DFT results

DFT (LDA) gives a two-dimensional structure of ordered AlSe0.5S0.5 (P3m1, #156) (1-layer) a cleavage energy of 0.13 J/m2.
DFT-PBEsol gives GaAl2Sb2As (I-4m2, #119) a S-wave velocity of the polycrystalline material of 2.670 km/s and a Debye characteristic temperature from elastic data of 295.2 K.
DFT-PBEsol gives ScInO2Se (P2/m) (at 10 GPa) a V/N of 15.1 Å³/atom.
DFT-r2SCAN predicts that NbOI2 (C2, #5) has an electron band mass of 0.73 m_0.
DFT-PBEsol gives BiSb (Fm-3m, #225) a magnetic moment of 0.00 μ_B/atom.
DFT-r2SCAN predicts that double perovskite NaLa2RuO6 has a computed minimum direct band gap of 1.52 eV.
r2SCAN fit to orders, mean field gives VO (Cmcm, #63) (transition: Néel) a mean-field Néel temperature T_N from energy mapping of 2018 K.
PET-OMAD predicts that LiZn2BO4 (Pc, #7) has a thermal pressure coefficient at room temperature from a machine-learning potential of 2.79 MPa/K.
r2SCAN+U predicts that MnIrO3 (R-3) has a magnetic moment of 0.80 μ_B/atom.
DFT-PBEsol gives calcite CaCO3 a computed energy band gap of 5.00 eV.
DFT-PBEsol gives rock-salt NaBr (Fm-3m, #225) (-1.5% biaxial (110) strain at constant perpendicular cell length) a directionally averaged hole effective mass (harmonic mean) of 1.025 m_0, a ΔE vs. the undeformed cell of 1.985 meV/atom and a mean in-plane normal stress in the tension-positive convention of -0.825 GPa.
DFT-HSE06 predicts that NaIn2GaF6 (Fm-3m, #225) has a computed minimum direct band gap of 4.02 eV.
GFN1-xTB (tight binding) gives Nb (Im-3m) (at 20 GPa) a V/N of 16.8 Å³/atom. Measurements on Nb (Im-3m) at ambient pressure find a volume of 17.98 Å³/atom (diffraction).
DFT-HSE06 gives LiBaInSb2 (I-4m2, #119) a computed energy band gap of 0.51 eV.
DFT-PBE gives 3C-SiC (F-43m) (+1.8% shear strain between [001] and [110]) a directionally averaged hole effective mass (harmonic mean) of 0.515 m_0. In the lab, unstrained SiC (3C, F-43m) shows a hole mass of 0.45 m_e.
PBE+D3(BJ) gives a sheet of InSbTe3 (R3m) (1 layer) a cleavage energy of 0.47 J/m2.